Computed values

formula	symmetry	case	method	result	measured
hexagonal Ni6Si2As	P-62m, hexagonal	-	r2SCAN	formation energy per atom -0.40 eV per atom	-
monoclinic Ba2UO2Br2F4	C2/m, monoclinic	-	r2SCAN	formation energy per atom -3.41 eV per atom	-
tetragonal BaCd2As2	I4/mmm, tetragonal	spin-paired calculation	r2SCAN+rVV10	calculated density 6.52 g/cm3; E_coh 2.95 eV per atom	-
tetragonal MgPb2S2Se	I4/mmm, tetragonal	-	PBE	formation energy per atom -0.75 eV per atom	-
hexagonal PtBi2	P63/mmc, hexagonal	-	r2SCAN	formation energy per atom -0.20 eV per atom	-
tetragonal YNi2Ge2(114) surface	I4/mmm, tetragonal	spin-paired calculation	r2SCAN	surface energy γ 1.48 J/m2	-
ferroelectric NaNO2	-	+0.5% isotropic strain within the (010) plane	HSE06@PBE	calculated band gap 4.34 eV	unstrained NaNO2 (Imm2): optical gap = 3.22 eV (77 K, optical absorption onset)
monoclinic LuI2Br	C2/m, monoclinic	-	r2SCAN+rVV10	formation energy per atom -1.70 eV per atom	-